Computed values

With r²SCAN, we obtain for fcc Cu an average linear thermal expansivity at T = 300 K of 14.7 10⁻⁶/K, a mean CLTE, 300 K to 1000 K of 15.4 10⁻⁶/K, an αL (full QHA, 300 K) of 16.1 10⁻⁶/K, a thermodynamic Gruneisen parameter (300 K) of 2.05, a thermal pressure slope αV·KT at 300 K of 7.0 MPa/K and a volumetric expansion from zero-point vibrations relative to the static lattice of 0.59 % of volume. Experiment gives it a linear thermal expansion coefficient of 16.5 10⁻⁶/K (298 K, CRC Handbook value) and a Grüneisen parameter of 1.96 (fcc, 298 K, from expansion, compressibility and heat capacity). Calculations on L10 FeNi (P4/mmm) with r²SCAN yield an average linear thermal expansivity at T = 300 K of 13.1 10⁻⁶/K, an αL (full QHA, 300 K) of 14.6 10⁻⁶/K, an electronic contribution to the thermal expansion coefficient of 0.2 10⁻⁶/K, a thermodynamic Gruneisen parameter (300 K) of 2.16, a thermal pressure slope αV·KT at 300 K of 7.5 MPa/K and a volumetric expansion from zero-point vibrations relative to the static lattice of 0.59 % of volume. Calculations on orthorhombic Ca2CuO3 (Immm) with r²SCAN yield an average linear thermal expansivity at T = 300 K of 12.6 10⁻⁶/K, an αL (full QHA, 300 K) of 13.3 10⁻⁶/K, a thermodynamic Gruneisen parameter (300 K) of 1.60, a thermal pressure slope αV·KT at 300 K of 4.4 MPa/K, a volumetric expansion from zero-point vibrations relative to the static lattice of 0.90 % of volume and a volume V at T = 300 K of 12.60 A^3/atom. When Ca2CuO3 (Immm) is measured, the volume is 12.56 Å³/atom (diffraction). Calculations on cubic Ti3VN4 (Pm-3m) with r²SCAN yield an average linear thermal expansivity at T = 300 K of 7.0 10⁻⁶/K, a mean CLTE, 300 K to 1000 K of 8.5 10⁻⁶/K, an αL (full QHA, 300 K) of 7.2 10⁻⁶/K, a thermodynamic Gruneisen parameter (300 K) of 1.78, a thermal pressure slope αV·KT at 300 K of 5.8 MPa/K and a volumetric expansion from zero-point vibrations relative to the static lattice of 0.75 % of volume. Calculations on β-Ta (P-421m) with r²SCAN yield an average linear thermal expansivity at T = 300 K of 5.3 10⁻⁶/K, a mean CLTE, 300 K to 1000 K of 5.5 10⁻⁶/K, an αL (full QHA, 300 K) of 5.5 10⁻⁶/K, a thermodynamic Gruneisen parameter (300 K) of 1.47, a thermal pressure slope αV·KT at 300 K of 3.3 MPa/K and a volumetric expansion from zero-point vibrations relative to the static lattice of 0.15 % of volume. Measurements on Ta (Im-3m) find a Grüneisen parameter of 1.8. Measurements on Ta (β, P-421m) find a linear thermal expansion coefficient of 6 10⁻⁶/K (film). Calculations on tetragonal Mn5B3 (I4/mcm) with r²SCAN yield an average linear thermal expansivity at T = 300 K of 10.1 10⁻⁶/K, a mean CLTE, 300 K to 1000 K of 12.1 10⁻⁶/K, an αL (full QHA, 300 K) of 10.6 10⁻⁶/K, an electronic contribution to the thermal expansion coefficient of 0.2 10⁻⁶/K, a thermodynamic Gruneisen parameter (300 K) of 1.55 and a thermal pressure slope αV·KT at 300 K of 5.4 MPa/K. With r²SCAN, we obtain for tetragonal SrRu2P2 (I4/mmm) an average linear thermal expansivity at T = 300 K of 9.5 10⁻⁶/K, an αL (full QHA, 300 K) of 9.9 10⁻⁶/K, an electronic contribution to the thermal expansion coefficient of 0.1 10⁻⁶/K, a thermodynamic Gruneisen parameter (300 K) of 1.16, a thermal pressure slope αV·KT at 300 K of 2.3 MPa/K and a volumetric expansion from zero-point vibrations relative to the static lattice of 0.39 % of volume. With r²SCAN, we obtain for orthorhombic BiInO3 (Pnma) an average linear thermal expansivity at T = 300 K of 7.7 10⁻⁶/K, a mean CLTE, 300 K to 1000 K of 8.7 10⁻⁶/K, an αL (full QHA, 300 K) of 8.0 10⁻⁶/K, a thermodynamic Gruneisen parameter (300 K) of 1.32, a thermal pressure slope αV·KT at 300 K of 3.3 MPa/K and a volumetric expansion from zero-point vibrations relative to the static lattice of 0.56 % of volume.